Computed values

crystal  symmetry  case  expt.  method  remark  result
Sr2Pt7  R-3m  -  -  DFT (r2SCAN)  -  resistivity times mean free path along worst axis 31.1 ×10⁻¹⁶ Ω m²
Li4SrBi2  R-3m  at 300 K  -  DFT (r2SCAN)  -  frequency below which heat is carried in 100 nm grains (50%) 45 cm-1; frequency below which heat is carried in 100 nm grains (90%) 78 cm-1
Ca2CdP2  Cmc2_1  -  -  DFT (r2SCAN)  -  hole mass (along a) 0.24 m_e; hole mass (along b) 0.87 m_e; hole mass (along c) 1.6 m_e
In2GaSbAs2  I-4m2  -  -  DFT-PBEsol  -  shear modulus (Hill average) 25.79 GPa; Young's modulus (Hill average) 66.64 GPa; elastic constant C11 91.97 GPa; elastic constant C12 26.82 GPa; elastic constant C13 41.59 GPa; elastic constant C33 76.64 GPa
CsTaB2O6  Pmn2_1  -  volume 14.41 Å³/atom (diffraction)  DFT (r2SCAN)  -  volume 14.6 Å³/atom
Cu2AgZn2  C2/m  -  -  DFT (r2SCAN)  -  field gradient Vzz (Zn) 1.01 ×10²¹ V/m²; field gradient's asymmetry (Zn) 0.80; quadrupole coupling size (Zn) 2.97 MHz; highest NQR line (Zn) 0.812 MHz
KSnSb  P6_3mc  -  -  r²SCAN+rVV10 and r²SCAN  -  strongest infrared line 122 cm-1; strongest infrared line's intensity 83.2 km/mol; total infrared intensity 195 km/mol; highest polar longitudinal frequency 178 cm-1
Pt2CdB  P-3m1  -  -  hybrid DFT (HSE06)  without LO-TO splitting  highest zone-center phonon 480 cm-1
Sn3Ge7Si2  Cm  +2% biaxial strain parallel to (010), zero out-of-plane strain  -  PET-OMat-S (machine-learned potential)  -  energy relative to the unstrained cell 7.879 meV/atom; mean in-plane stress, positive in tension 2.322 GPa
CoPt2  I4_1/amd  -  -  DFT (r2SCAN)  -  volume 14.2 Å³/atom
La2SbSe5  Pbam  -  -  r²SCAN+rVV10  -  field gradient Vzz (La) 4.79 ×10²¹ V/m²; field gradient's asymmetry (La) 0.84; quadrupole coupling size (La) 23.8 MHz; highest NQR line (La) 4.72 MHz; field gradient Vzz (Sb) -2.21 ×10²¹ V/m²; field gradient's asymmetry (Sb) 0.63
Tl3GdS3  P21/m  -  -  r²SCAN+rVV10  -  electrons per atom (filled shells, S 3p) 4.6; band centre from the valence band top (filled shells, S 3p) -1.99 eV